DFT results

1. Sr2RhZrO6 in C2/m: HSE magnitude of the largest Rh magnetic moment within atomic spheres 0.59 Bohr magnetons
2. CuSbO3F in P-1: HSE magnitude of the largest Cu magnetic moment within atomic spheres 0.75 Bohr magnetons
3. SrEuNiO2Br2 in I4mm: HSE magnitude of the largest Eu magnetic moment within atomic spheres 6.79 Bohr magnetons, magnitude of the largest Ni magnetic moment within atomic spheres 1.64 Bohr magnetons
4. Sr4SnSbO in Cmcm: HSE magnitude of the largest Sn magnetic moment within atomic spheres 0.28 Bohr magnetons
5. KYCuBr6 in C2: HSE magnitude of the largest Cu magnetic moment within atomic spheres 0.59 Bohr magnetons
6. Sr2AcUO6 in P2_1/c: HSE magnitude of the largest U magnetic moment within atomic spheres 0.88 Bohr magnetons
7. K2CoSiO4 in Pca21: HSE magnitude of the largest Co magnetic moment within atomic spheres 2.51 Bohr magnetons
8. Cu3B2P2O9(HPO4)(OH)2 in Cc: HSE magnitude of the largest Cu magnetic moment within atomic spheres 0.81 Bohr magnetons
9. PaOCl in C2/m: HSE magnitude of the largest Pa magnetic moment within atomic spheres 0.79 Bohr magnetons
10. Mn2VO3(PO4) in Cm: HSE magnitude of the largest Mn magnetic moment within atomic spheres 4.16 Bohr magnetons, magnitude of the largest V magnetic moment within atomic spheres 0.20 Bohr magnetons
11. Co2Mn3Cr(PO4)6 in P1: HSE magnitude of the largest Mn magnetic moment within atomic spheres 3.29 Bohr magnetons, magnitude of the largest Co magnetic moment within atomic spheres 2.68 Bohr magnetons, magnitude of the largest Cr magnetic moment within atomic spheres 2.41 Bohr magnetons
12. Ca2TaVO6 in P-1: HSE magnitude of the largest V magnetic moment within atomic spheres 1.52 Bohr magnetons
13. Li2NbBr6 in R-3: HSE magnitude of the largest Nb magnetic moment within atomic spheres 0.70 Bohr magnetons
14. Ba2MnTeO6 in Fm-3m: HSE magnitude of the largest Mn magnetic moment within atomic spheres 4.24 Bohr magnetons; vs experiment: ordered moment 4.34 μB (for Mn, 2.1 K, neutron powder diffraction)
15. Na2Os2O7 in Imma: HSE magnitude of the largest Os magnetic moment within atomic spheres 0.77 Bohr magnetons
16. Ba2N2I in C2/c: HSE magnitude of the largest N magnetic moment within atomic spheres 0.12 Bohr magnetons
17. Mn2OF2 in P1: HSE magnitude of the largest Mn magnetic moment within atomic spheres 4.19 Bohr magnetons
18. MnRh2IrO8 in Cmmm: HSE magnitude of the largest Mn magnetic moment within atomic spheres 2.67 Bohr magnetons, magnitude of the largest Ir magnetic moment within atomic spheres 0.64 Bohr magnetons, magnitude of the largest Rh magnetic moment within atomic spheres 0.37 Bohr magnetons, magnitude of the largest O magnetic moment within atomic spheres 0.22 Bohr magnetons
19. Na2SrCoV2O8 in P21/c: HSE magnitude of the largest Co magnetic moment within atomic spheres 2.62 Bohr magnetons
20. CuMoC2O4NH5 in P-1: HSE magnitude of the largest Cu magnetic moment within atomic spheres 0.73 Bohr magnetons
21. orthorhombic perovskite NdTiO3: HSE (remark: 4f moments left out) magnitude of the largest Ti magnetic moment within atomic spheres 0.68 Bohr magnetons; vs experiment: ordered moment 0.535 μB (for Ti, by neutron diffraction)
22. SrCuNi2F8 in Cmmm: HSE magnitude of the largest Ni magnetic moment within atomic spheres 1.76 Bohr magnetons, magnitude of the largest Cu magnetic moment within atomic spheres 0.83 Bohr magnetons
23. MgNiCo5O12 in P1: HSE magnitude of the largest Co magnetic moment within atomic spheres 1.02 Bohr magnetons
24. CeMn2SnO6 in R3: HSE magnitude of the largest Mn magnetic moment within atomic spheres 4.17 Bohr magnetons